Ta₂Cr (space group I4/mmm) | DFT-r2SCAN | shear elastic modulus: 71.7 GPa | E: 193 GPa | Poisson ratio: 0.35 | D_calc: 14.4 g/cm3 | bulk modulus: 210 GPa | universal anisotropy index A^U: 0.54
LiNb₂O₅ (space group Cmcm) | DFT-r2SCAN | abs(C_Q) for Nb: 39.2 MHz | maximum niobium nuclear quadrupole resonance (NQR) frequency: 6.19 MHz
Sn₃WO₆ (space group C2/c) | r2SCAN+rVV10 | atomic volume: 16.2 A^3/atom
Im-3m Mo(100) on Cc BiScO3(010) | r2SCAN+rVV10 | shortest film–substrate distance: 1.93 Å
VMnCoPd (space group Pmmm) | DFT (LDA) (remark: doubtful) | Debye temperature from elastic constants: 553.9 K
SrRu3O9 (space group P21/m) | DFT-HSE06 | calculated smallest direct gap: 0.38 eV
SrNi₂RuGa₄ (space group R3̄m) | DFT-r2SCAN | Fermi-level density of states: 0.47 per eV per atom
SrMg₅Pt₂ (space group Immm) | DFT-r2SCAN | unscreened plasma frequency: 5.06 eV | rms electron group velocity at E_F: 6.49 ×10⁵ m/s | bulk resistivity × electron mean free path: 13.9 ×10⁻¹⁶ Ω m² | lowest plasma frequency ω_p: 4.90 eV | plasma frequency along the direction where it is highest: 5.21 eV | figure of merit ρλ along the optimal transport axis: 13.4 ×10⁻¹⁶ Ω m²
Cs₂LiNd(BO₃)₂ (space group Pbcm), temp. 300 K | DFT-r2SCAN | phonon thermal conductivity: 1.0 W m-1 K-1 | k_L (no isotope scattering): 1.0 W m-1 K-1 | lattice thermal conductivity at a crystallite size of 100 nm: 0.87 W m-1 K-1 | phonon thermal diffusivity: 0.54 mm²/s | volumetric heat capacity at constant volume: 1.89 MJ/(m³ K)
C36 HfZn2 (space group P63/mmc) | DFT-r2SCAN (remark: without LO-TO splitting) | ω_max(Γ): 273 cm⁻¹
inverse spinel nickel gallate (space group P4₁22) | r2SCAN+U | Ni phonon band center: 246 cm⁻¹ | Ga phonon band center: 245 cm⁻¹ | O phonon band center: 485 cm⁻¹
GdAlO3 (space group R-3c) | DFT-HSE06 | calculated band gap E_g: 6.57 eV [observed: GdAlO3 (Pnma): optical gap = 7.08 eV (host exciton energy)]
C₁₆H₈Cl₂N₂O₂S₂ (space group P1̄) | r2SCAN+rVV10 | ΔE_hull: 279 meV atom⁻¹ | E_coh: 5.31 eV/atom | D_calc: 1.83 g/cm3
stannite CuZn2InS4 (space group I-42m) | DFT-r2SCAN (remark: signs depend on the cell's orientation) | piezoelectric constant d14: 3.4 pC/N | piezoelectric constant d36: 5.3 pC/N
ScZn₂Al (space group P4/mmm) | DFT (LDA) | formation enthalpy: -0.38 eV/atom
CsKSiTe₂S (space group P1̄) | r2SCAN+rVV10 | nearest-neighbour Si–S distance: 2.20 Å | nearest-neighbour Si–Te distance: 2.46 Å | nearest-neighbour K–S distance: 3.28 Å | nearest-neighbour Cs–S distance: 3.67 Å